DFT-PBEsol gives alpha-cristobalite GeO2 (P41212) (+3% biaxial strain in the (110) plane) a low-frequency dielectric constant of 5.6. Measurements on unstrained GeO2 (P42/mnm) find a static permittivity of 14.5 (single crystal, in the basal plane, infrared reflectance).
DFT-PBEsol predicts that NaLaBi2O6 (R3, #146) (remark: doubtful) has a low-frequency dielectric constant of 26.6.
r2SCAN and r2SCAN+rVV10 predicts that Cu2BeSiTe4 (I-42m, #121) has a low-frequency dielectric constant of 11.9.
DFT-r2SCAN gives layered hexagonal MgMoN2 a low-frequency dielectric constant of 15.2.
DFT-PBEsol gives hafnium germanate (HfGeO4) (I-4m2, #119) a low-frequency dielectric constant of 12.6.
r2SCAN and HSE06 predicts that La3BeCrS7 (P6_3, #173) has a low-frequency dielectric constant of 16.2.
DFT-r2SCAN gives Sr2ScGaO5 (Ima2) a low-frequency dielectric constant of 15.7.
DFT-r2SCAN predicts that Li5Al10Nb3V2N20 (P2_1, #4) has a low-frequency dielectric constant of 11.5.
DFT-r2SCAN gives Sr2Pd3O8 (R-3m, #166) a low-frequency dielectric constant of 10.7.
DFT-r2SCAN predicts that KCuO2 (Cmcm) has a low-frequency dielectric constant of 6.1.
DFT-r2SCAN gives Ba2LaTaO6 (P2_1/c, #14) a low-frequency dielectric constant of 38.4. When Ba(La0.5Ta0.5)O3 (alloy) is measured, the static permittivity is 37 (ceramic, microwave frequency).
r2SCAN+rVV10 predicts that InSiSe3 (P-31m, #162) has a low-frequency dielectric constant of 13.3.
r2SCAN and r2SCAN+rVV10 predicts that RbCaSb (P4/nmm) has a low-frequency dielectric constant of 10.1.
DFT-r2SCAN predicts that Li2TaBiO6 (R3, #146) (+1.5% biaxial strain in the (0001) plane) has a low-frequency dielectric constant of 31.3.
DFT-PBEsol gives MgCd2HgS4 (I-42m, #121) (-0.5% biaxial strain in the (001) plane) (remark: doubtful) a low-frequency dielectric constant of 10.6.
r2SCAN+D4 gives NaCd2InSe4 (I-42m) a low-frequency dielectric constant of 8.8.
r2SCAN and HSE06 predicts that BaCu2(AsO4)2 (P2_1/c, #14) has a low-frequency dielectric constant of 10.5.
DFT-PBEsol gives Ca2LaNbO6 (R3) (-2% biaxial strain in the (0001) plane) a low-frequency dielectric constant of 20.5. In experiments on unstrained Ca2LaNbO6 (P21/c), the static permittivity is 20.6 (ceramic, at 9.4 GHz).
r2SCAN+U and HSE06 gives In2CrF8 (C2/m) a low-frequency dielectric constant of 6.2.
DFT-PBEsol predicts that LaBiO2S (P2_1/m, #11) has a low-frequency dielectric constant of 26.1.
DFT-r2SCAN predicts that zinc-blende ZnSe (F-43m, #216) (+2.25% uniaxial strain along [110], other dimensions held) has a low-frequency dielectric constant of 9.8. In the lab, unstrained ZnSe (F-43m) shows a static permittivity of 9.1 (clamped).
r2SCAN and r2SCAN+rVV10 gives Se2O2F2 (C2, #5) a low-frequency dielectric constant of 8.9.
DFT-r2SCAN predicts that KRb3SeSO6 (P3m1, #156) has a low-frequency dielectric constant of 6.3.
DFT-r2SCAN gives La4Al6O15 (C2/c) a low-frequency dielectric constant of 16.1.